| compound | symmetry | system | method | remark | result | measured |
|---|---|---|---|---|---|---|
| trechmannite AgAsS2 | - | - | r2SCAN | - | isochoric molar heat capacity at 50 K 37.6 J/(mol K); isochoric molar heat capacity at 100 K 63.2 J/(mol K); isochoric molar heat capacity at 200 K 85.2 J/(mol K); isochoric molar heat capacity at 298 K 92.4 J/(mol K); isochoric molar heat capacity at 600 K 97.6 J/(mol K); isochoric molar heat capacity at 1000 K 99.2 J/(mol K) | - |
| Ti2Mn4NiAl3 | No. 166 | double counting: fixed, bands: r2scan, kelvin: 600 | r²SCAN+DMFT at 600 K with a fixed double counting | - | DMFT magnetic-ion character of the band-edge states (lesser of the two edge values, 0 if there is no gap or a broad band defines it) 0.00 %; electronic heat capacity coefficient by DMFT 80 mJ/(mol K²) | - |
| HfNb2Se6 | No. 12 | - | PBEsol+DMFT | - | Sommerfeld coefficient γ 15.615 mJ/(mol K²) | - |
| Fe5Rh4Pt | No. 123 | - | r2SCAN | - | energy above hull (E_hull) 31 meV per atom; atomisation energy per atom 5.30 eV atom⁻¹; electronic density of states at the Fermi level N(E_F) 0.77 per eV per atom; band value of the electronic specific heat coefficient 18.2 mJ/(mol K²); calculated density 10.87 g/cm³; SOC-corrected formation energy -0.220 eV atom⁻¹ | - |
| Ni5Rh5Ir2 | C2/m | - | r2SCAN | - | energy above hull (E_hull) 47 meV per atom; atomisation energy per atom 5.36 eV atom⁻¹; electronic density of states at the Fermi level N(E_F) 1.31 per eV per atom; band value of the electronic specific heat coefficient 37.0 mJ/(mol K²); calculated density 13.07 g/cm³; SOC-corrected formation energy 0.026 eV atom⁻¹ | - |
| C15 LuAl2 | - | - | r²SCAN with the coupling to phonons | - | r2SCAN Sommerfeld coefficient 5.28 mJ/(mol K²) | Sommerfeld coefficient = 5.61 mJ/(mol K²) |
| MgZrMn4 | No. 216 | - | PBEsol+DMFT | - | Sommerfeld coefficient γ 33.888 mJ/(mol K²) | - |
| NiPd4In | Cmmm | - | PBEsol+DMFT | - | Sommerfeld coefficient γ 29.460 mJ/(mol K²) | - |
| Zr6CuO | P-1 | - | r2SCAN | - | energy above hull (E_hull) 90 meV per atom; atomisation energy per atom 5.83 eV atom⁻¹; electronic density of states at the Fermi level N(E_F) 0.77 per eV per atom; band value of the electronic specific heat coefficient 14.56 mJ/(mol K²); calculated density 6.77 g/cm³ | - |
| K3NpSn2S6 | No. 12 | - | r²SCAN+rVV10 | - | energy above hull (E_hull) 33 meV per atom; atomisation energy per atom 4.01 eV atom⁻¹; electronic density of states at the Fermi level N(E_F) 0.28 per eV per atom; band value of the electronic specific heat coefficient 8.0 mJ/(mol K²); calculated density 4.16 g/cm³; SOC-corrected formation energy -1.251 eV atom⁻¹ | - |
| YNi4Rh | No. 65 | - | r2SCAN | - | energy above hull (E_hull) 10 meV per atom; atomisation energy per atom 5.03 eV atom⁻¹; electronic density of states at the Fermi level N(E_F) 0.84 per eV per atom; band value of the electronic specific heat coefficient 11.94 mJ/(mol K²); calculated density 8.46 g/cm³ | - |
| Sr3RhSb2 | Pnma | - | r²SCAN+rVV10 | - | energy above hull (E_hull) 54 meV per atom; atomisation energy per atom 3.88 eV atom⁻¹; electronic density of states at the Fermi level N(E_F) 0.40 per eV per atom; band value of the electronic specific heat coefficient 5.64 mJ/(mol K²); calculated density 5.41 g/cm³; SOC-corrected formation energy -1.003 eV atom⁻¹ | - |
| TiPd4Zn2Ga | P4/mmm | - | r2SCAN | - | energy above hull (E_hull) 49 meV per atom; atomisation energy per atom 3.95 eV atom⁻¹; electronic density of states at the Fermi level N(E_F) 0.46 per eV per atom; band value of the electronic specific heat coefficient 8.72 mJ/(mol K²); calculated density 9.68 g/cm³ | - |
| SrMgSn | No. 189 | - | r2SCAN | - | energy above hull (E_hull) 27 meV per atom; atomisation energy per atom 2.90 eV atom⁻¹; electronic density of states at the Fermi level N(E_F) 0.016 per eV per atom; band value of the electronic specific heat coefficient 0.12 mJ/(mol K²); calculated density 4.30 g/cm³; SOC-corrected formation energy -0.641 eV atom⁻¹ | - |
| ordered In0.75Ga0.25Sb | No. 215 | - | r²SCAN+rVV10, harmonic, at constant volume | - | harmonic phonon specific heat C_ph at 298 K using the r2SCAN functional 48.0 J/(mol K) | - |
| TiAgAl3 | No. 156 | at 15 GPa | PBEsol+DMFT | - | Sommerfeld coefficient γ 7.710 mJ/(mol K²) | - |
| Cr2B | I4/mcm | - | PBEsol+DMFT | - | Sommerfeld coefficient γ 8.241 mJ/(mol K²) | Cr2B (Fddd): Sommerfeld coefficient = 11.1 mJ/(mol K²) (from 2 to 10 K, from the heat capacity, on a polycrystal) |
| KAuS | No. 63 | - | r²SCAN+rVV10 | - | isochoric molar heat capacity at 50 K 34.8 J/(mol K); isochoric molar heat capacity at 100 K 52.8 J/(mol K); isochoric molar heat capacity at 200 K 66.3 J/(mol K); isochoric molar heat capacity at 298 K 70.5 J/(mol K); isochoric molar heat capacity at 600 K 73.8 J/(mol K); isochoric molar heat capacity at 1000 K 74.4 J/(mol K) | - |
| CuAl in which Fe and Ga respectively replace 5 of 10 Cu and 4 of 10 Al atoms | - | - | r2SCAN | it fails the test of stability | volume change on formation from the elements -5.29 %; formation energy -0.1283 eV/atom; energy above competing phases 0.0540 eV/atom | - |
| ScMgCu2 | P4/mmm | - | r2SCAN | - | energy above hull (E_hull) 42 meV per atom; atomisation energy per atom 3.55 eV atom⁻¹; electronic density of states at the Fermi level N(E_F) 0.51 per eV per atom; band value of the electronic specific heat coefficient 4.76 mJ/(mol K²); calculated density 5.02 g/cm³ | - |
| Ba2Sc8Ni7Sb8S2 | No. 115 | - | r²SCAN, harmonic | - | edge wavenumber ratio ν_high/ν_low for the first gap in the r2SCAN lattice vibration spectrum (1 in the absence of a gap) 1; ZPVE (r²SCAN) 31.9 meV per atom; S_vib(298 K, r2SCAN) 869 J/(mol K) | - |
| Zr2S | No. 58 | - | r2SCAN | - | vibrational entropy at 50 K 4.8 J/(mol K); vibrational entropy at 100 K 22.8 J/(mol K); vibrational entropy at 200 K 59.1 J/(mol K); vibrational entropy at 298 K 85.2 J/(mol K); vibrational entropy at 600 K 135.3 J/(mol K); vibrational entropy at 1000 K 172.8 J/(mol K) | - |
| Bi8Se9 | No. 166 | - | r²SCAN+rVV10 | - | vibrational entropy at 50 K 162 J/(mol K); vibrational entropy at 100 K 371 J/(mol K); vibrational entropy at 200 K 638 J/(mol K); vibrational entropy at 298 K 801 J/(mol K); vibrational entropy at 600 K 1093 J/(mol K); vibrational entropy at 1000 K 1309 J/(mol K) | standard entropy = 880.3 J/(mol K) (powder, 298 K, EMF of concentration cells) |
| ZrPd6Sb | P4/mmm | - | r2SCAN | - | energy above hull (E_hull) 50 meV per atom; atomisation energy per atom 4.69 eV atom⁻¹; electronic density of states at the Fermi level N(E_F) 0.49 per eV per atom; band value of the electronic specific heat coefficient 9.28 mJ/(mol K²); calculated density 10.96 g/cm³; SOC-corrected formation energy -0.583 eV atom⁻¹ | - |